| Crystal | Space group | Method | Result | experiment |
|---|---|---|---|---|
| Li4CaMg2Si2N6 | P-1 | DFT-r2SCAN | density 2.69 g/cm³; cohesive energy 4.39 eV/atom | - |
| InSiS3 | C2/m | rVV10 | density 3.468 g/cm³; mean distance to the nearest neighbour 2.234 Å; lattice constant a 11.85 Å; lattice constant b 3.571 Å; lattice constant c 10.88 Å; β of the conventional cell 96.17 ° | - |
| AuAl2TiS5 | Pc | r²SCAN+rVV10 | density 4.42 g/cm³; energy above competing phases 48 meV/atom; states at Fermi level 0.12 per eV per atom | - |
| Tb4GaS3 | Pm-3m | DFT-r2SCAN | density 7.45 g/cm³; energy above competing phases -7 meV/atom; states at Fermi level 0.23 per eV per atom | - |
| AlS | Pnma | DFT-r2SCAN | density 2.18 g/cm³; energy above competing phases 44 meV/atom; cohesive energy 4.27 eV/atom | - |
| K2ZnS2 | Ibam | DFT-r2SCAN | density 2.637 g/cm³; mean distance to the nearest neighbour 2.703 Å; lattice constant a 6.699 Å; lattice constant b 12.66 Å; lattice constant c 6.171 Å; mean distance from the K site to its 10 nearest neighbours 3.401 Å | a = 6.739 Å (300 K, powder XRD, on the paper's own axes) |
| MgScZr2O5N | P1 | DFT-r2SCAN | density 4.77 g/cm³; cohesive energy 6.80 eV/atom | - |
| ZnAuGaS3 | Cm | r²SCAN+rVV10 | density 5.83 g/cm³; energy above competing phases 103 meV/atom; cohesive energy 3.55 eV/atom | - |